When silver(I) hexafluoroarsenate (space group R-3m) is calculated with r²SCAN, the atomic volume is 13 Å^3/atom.
In experiments on CsAu (Pm-3m) at ambient pressure, the volume is 38.60 Å³/atom (293 K, diffraction). We ran LDA+SOC on caesium auride (space group Pm-3m) (at 4.5 GPa) and found that its atomic volume is 29 Å^3/atom.
When HfInRh2 (space group Fm-3m) is calculated with LDA, the atomic volume is 16 Å^3/atom.
We ran CHGNet 0.3.0+D3(BJ) (machine-learned potential) on beryllium telluride (space group F-43m) (-1% uniaxial strain along [111]) and found that its atomic volume is 22 Å^3/atom.